DFT results

When orthorhombic Sr3SnSe4 (Fmm2, #42) is calculated with r2SCAN+rVV10, the density is 4.82 g/cm3, the E_hull (compound itself excluded from the hull) is 15 meV atom⁻¹ and the crystal binding energy relative to isolated atoms is 4.41 eV atom⁻¹.
We ran HSE06 on cubic LiBeP (F-43m, #216) and found that its V/N is 12.7 Å^3/atom. As measured, LiBeP (P4/nmm) has a volume of 13.15 Å³/atom (diffraction).
We ran HSE06 on Tl4Br3Cl (P4/mmm) and found that its theoretical minimum direct band gap is 2.49 eV.
When rhombohedral CaCdTi2O6 (R3, #146) is calculated with r2SCAN, the density is 5.05 g/cm3, the E_hull (compound itself excluded from the hull) is 23 meV atom⁻¹ and the crystal binding energy relative to isolated atoms is 5.93 eV atom⁻¹.